First-principles data

formula  space group  theory  remark  result  experiment
monoclinic Ru2 Sc2 Zr3  C2/m, #12  r²SCAN  -  principal EFG component V_zz at the Sc site 2.26 ×10²¹ V/m²; EFG asymmetry parameter η at the Sc site 0.23; modulus of the scandium nuclear quadrupole coupling e²Qq/h 12.0 MHz; max. NQR freq. (Sc) 2.56 MHz; principal EFG component V_zz at the Ru site -4.22 ×10²¹ V/m²; EFG asymmetry parameter η at the Ru site 0.67  -
monoclinic Ta2O5 (100)/trigonal CaCd2Sb2 (0001)  -  r²SCAN+rVV10  -  work of separation (WoS) 0.45 J m⁻²; shortest interfacial contact distance 2.40 Å; interface dipole Δ 0.24 eV  -
Li4CeSc3Se8  R-3m  r²SCAN  -  fully spin-polarised energy range at the top of the valence band 1.47 eV; opposite-spin conduction band edge above the CBM 0.03 eV  -
Pbcn W2C(111) on P21/c ZrO2(111)  -  r²SCAN+rVV10 with HSE06 band edges  this method failed a lab check: a barrier's change between two metals on one substrate  electron injection barrier 1.03 eV; hole injection barrier 4.17 eV  -
Zr2AsTe  P63/mmc  r²SCAN  -  resistivity–mean free path product along the worst axis 37.4 ×10⁻¹⁶ Ω m²  -
Mg2Si  Fm-3m  PET-OMat-S (machine-learned potential)  -  average volume per atom 21.5 Å³ per atom  volume 21.22 Å³/atom (diffraction)
trigonal Ac1 Bi2 K1 Li2  P-3m1, #164  r²SCAN shifted to the HSE06 gap + SOC  -  theoretical absorption threshold measured from the band-gap energy 0.50 eV; direct absorption onset at α = 10 μm⁻¹ 1.26 eV; direct-transition absorption coefficient α(589 nm) 32 per μm; maximum theoretical PV efficiency for a 0.5-micrometer-thick absorber (direct absorption only) 10.7 %  -
rhombohedral Al4 As4 In1 P1  R3m, #160  HLE17  -  electron band mass 0.13 mₑ  -